{"formula": "Cu3Sc2InO6", "sg": "C2/m", "xc": "PBEsol", "remark": "doubtful: it relaxed to a cell whose proportions differ from the given one's by over 8%", "mean electronic dielectric constant ε∞": 5.814, "coefficient of linear expansion at 300 K averaged over the three principal axes [ppm/°C]": 2.247, "Grüneisen coefficient at a temperature of 300 K": 0.352, "constant-pressure heat capacity at 300 K [J/(mol K)]": 239.9, "third-law entropy at 298.15 K [J/(mol K)]": 282.0, "long-wavelength refractive index n∞ averaged over polarisation directions": 2.411}
{"formula": "calcium metaniobate (CaNb2O6)", "sg": "C2/m", "observed": "CaNb2O6 (fersmite, Pbcn): refractive index 2.07 (single crystal, least principal value); CaNb2O6 (Pbcn): heat capacity 171.8 J/(mol K) (298.15 K), standard entropy 167.3 J/(mol K) (298.15 K, relaxation calorimetry)", "xc": "PBEsol", "mean electronic dielectric constant ε∞": 4.292, "coefficient of linear expansion at 300 K averaged over the three principal axes [ppm/°C]": 4.952, "Grüneisen coefficient at a temperature of 300 K": 0.623, "constant-pressure heat capacity at 300 K [J/(mol K)]": 171.27, "third-law entropy at 298.15 K [J/(mol K)]": 177.84, "long-wavelength refractive index n∞ averaged over polarisation directions": 2.072}
{"formula": "In2NbVO8", "sg": "P2", "xc": "PBEsol", "mean electronic dielectric constant ε∞": 6.035, "coefficient of linear expansion at 300 K averaged over the three principal axes [ppm/°C]": 5.181, "Grüneisen coefficient at a temperature of 300 K": 0.967, "constant-pressure heat capacity at 300 K [J/(mol K)]": 228.4, "third-law entropy at 298.15 K [J/(mol K)]": 227.2, "long-wavelength refractive index n∞ averaged over polarisation directions": 2.457}
{"formula": "Sr2BrCl3", "sg": "P-4m2", "xc": "PBEsol", "mean electronic dielectric constant ε∞": 3.123, "coefficient of linear expansion at 300 K averaged over the three principal axes [ppm/°C]": 24.19, "Grüneisen coefficient at a temperature of 300 K": 1.895, "constant-pressure heat capacity at 300 K [J/(mol K)]": 150.96, "third-law entropy at 298.15 K [J/(mol K)]": 243.54, "long-wavelength refractive index n∞ averaged over polarisation directions": 1.767}
{"formula": "LuGaB2O6", "sg": "R-3", "xc": "PBEsol", "mean electronic dielectric constant ε∞": 3.624, "coefficient of linear expansion at 300 K averaged over the three principal axes [ppm/°C]": 4.609, "Grüneisen coefficient at a temperature of 300 K": 0.879, "constant-pressure heat capacity at 300 K [J/(mol K)]": 160.6, "third-law entropy at 298.15 K [J/(mol K)]": 154.7, "long-wavelength refractive index n∞ averaged over polarisation directions": 1.904}
{"formula": "Al3As2N", "sg": "Cmc21", "xc": "PBEsol", "mean electronic dielectric constant ε∞": 9.342, "coefficient of linear expansion at 300 K averaged over the three principal axes [ppm/°C]": 3.632, "Grüneisen coefficient at a temperature of 300 K": 0.578, "constant-pressure heat capacity at 300 K [J/(mol K)]": 122.04, "third-law entropy at 298.15 K [J/(mol K)]": 133.92, "long-wavelength refractive index n∞ averaged over polarisation directions": 3.057}
{"formula": "calcium pyrovanadate (Ca2V2O7)", "sg": "C2/m", "observed": "Ca2V2O7 (P-1): heat capacity 213.9 J/(mol K) (298 K), standard entropy 52.7 cal/(mol K) (298 K)", "xc": "PBEsol", "mean electronic dielectric constant ε∞": 3.779, "coefficient of linear expansion at 300 K averaged over the three principal axes [ppm/°C]": 3.354, "Grüneisen coefficient at a temperature of 300 K": 0.355, "constant-pressure heat capacity at 300 K [J/(mol K)]": 206.4, "third-law entropy at 298.15 K [J/(mol K)]": 227.4, "long-wavelength refractive index n∞ averaged over polarisation directions": 1.944}
{"formula": "barium aluminum tantalate (Ba2AlTaO6)", "sg": "Fm-3m", "xc": "PBEsol", "mean electronic dielectric constant ε∞": 4.715, "coefficient of linear expansion at 300 K averaged over the three principal axes [ppm/°C]": 8.204, "Grüneisen coefficient at a temperature of 300 K": 1.655, "constant-pressure heat capacity at 300 K [J/(mol K)]": 200.2, "third-law entropy at 298.15 K [J/(mol K)]": 203.8, "long-wavelength refractive index n∞ averaged over polarisation directions": 2.171}
{"formula": "gallium vanadate (GaVO4)", "sg": "Cmcm", "xc": "PBEsol", "mean electronic dielectric constant ε∞": 4.442, "coefficient of linear expansion at 300 K averaged over the three principal axes [ppm/°C]": 6.434, "Grüneisen coefficient at a temperature of 300 K": 0.723, "constant-pressure heat capacity at 300 K [J/(mol K)]": 109.32, "third-law entropy at 298.15 K [J/(mol K)]": 103.26, "long-wavelength refractive index n∞ averaged over polarisation directions": 2.108}
{"formula": "Ca2SnPtO6", "sg": "C2/m", "xc": "PBEsol", "mean electronic dielectric constant ε∞": 5.340, "coefficient of linear expansion at 300 K averaged over the three principal axes [ppm/°C]": 8.369, "Grüneisen coefficient at a temperature of 300 K": 1.377, "constant-pressure heat capacity at 300 K [J/(mol K)]": 196.1, "third-law entropy at 298.15 K [J/(mol K)]": 188.7, "long-wavelength refractive index n∞ averaged over polarisation directions": 2.311}